Computed values

Zn₇Ni₂Y (Cmmm, no. 65), spin-restricted / r2SCAN / cell volume per atom: 15 Å³/atom
CdCsP (Cmcm, no. 63) / r2SCAN+rVV10 / cell volume per atom: 36 Å³/atom
MgMn3Te4 (Pmma) / r2SCAN+rVV10 / cell volume per atom: 25 Å³/atom
Pd₂Ni₂Ac₃La (Pmm2, no. 25) / r2SCAN / cell volume per atom: 26 Å³/atom
IrSi₃P₃ (Cm, no. 8) / r2SCAN / cell volume per atom: 17 Å³/atom
VMoN2 (Pmm2) / PET-OMat-S (machine-learned potential) / cell volume per atom: 9 Å³/atom
cubic diamond (C) / Tersoff (force field) / cell volume per atom: 6 Å³/atom; vs lab value: volume = 5.67 Å³/atom (323 K, diffraction)
Tm₃SiC (Cmcm, no. 63) / r2SCAN / cell volume per atom: 21 Å³/atom
ReAlO₄ (C2/m, no. 12) / r2SCAN / cell volume per atom: 10 Å³/atom
ZnMg₂ (Fm3̄m, no. 225) / PET-MAD-S 1.6 (machine-learned potential) / cell volume per atom: 22 Å³/atom
LiCl₃ (Pnma, no. 62) / r2SCAN / cell volume per atom: 26 Å³/atom
AlB2-type VB₂ (P6/mmm, no. 191) / PBE / cell volume per atom: 8 Å³/atom; vs lab value: volume = 7.82 Å³/atom (diffraction)
Li2PdPtH2 (Pmmm) / r2SCAN / cell volume per atom: 10 Å³/atom
Ga3SbS4 (I4/mmm) / SevenNet-0 (machine-learned potential) / cell volume per atom: 21 Å³/atom
Heusler InPd₂Lu / r2SCAN / cell volume per atom: 18 Å³/atom
luzonite-type Ga₃InP₄ / PBEsol / cell volume per atom: 21 Å³/atom
RhAsTe (P2₁3, no. 198) / r2SCAN+rVV10 / cell volume per atom: 20 Å³/atom
AuPt₂Lu (I4̄m2, no. 119) / r2SCAN / cell volume per atom: 17 Å³/atom
CoCaSi₂ (Cmcm, no. 63) / PBEsol / cell volume per atom: 16 Å³/atom
rock-salt NaBr, biaxially strained by -1% in the (110) plane / r2SCAN / cell volume per atom: 26 Å³/atom; vs lab value: unstrained NaBr (Fm-3m): volume = 26.65 Å³/atom (305 K, diffraction)
OsAlMn₂O₆ (R3, no. 146) / r2SCAN+U / cell volume per atom: 10 Å³/atom
GaZn₂AgTe₄ (P4̄2m, no. 111) / r2SCAN+rVV10 / cell volume per atom: 29 Å³/atom
ScRbS₂ (R3̄m, no. 166) / r2SCAN / cell volume per atom: 24 Å³/atom; vs lab value: volume = 23.98 Å³/atom (293 K, diffraction)
Al₂Zn₂Nd (I4/mmm, no. 139) / r2SCAN / cell volume per atom: 19 Å³/atom
hcp Zn, +3.6% strain applied along the [112̄0] axis / PBEsol (remark: doubtful: the k-mesh, or the interpolation on it, may be too coarse) / cell volume per atom: 14 Å³/atom; vs lab value: unstrained Zn (P63/mmc): volume = 15.21 Å³/atom (diffraction)
TiK₂F₆ (P3̄m1, no. 164) / PBE0 / cell volume per atom: 15 Å³/atom; vs lab value: volume = 14.63 Å³/atom (diffraction)
LaGe2 (I4/mmm) / r2SCAN / cell volume per atom: 27 Å³/atom
VCr₄TlS₈ (Cm, no. 8) / r2SCAN / cell volume per atom: 19 Å³/atom
Zn₃BaLiAs₃ (R3m, no. 160) / r2SCAN+rVV10 / cell volume per atom: 21 Å³/atom
Cu₂Cs₁₀Te₂Se₅ (Cm, no. 8) / PBE / cell volume per atom: 52 Å³/atom
fcc Ag / PW91 / cell volume per atom: 18 Å³/atom; vs lab value: volume = 17.05 Å³/atom (293 K, diffraction)
LiAuSe (Fddd) / r2SCAN+rVV10 / cell volume per atom: 21 Å³/atom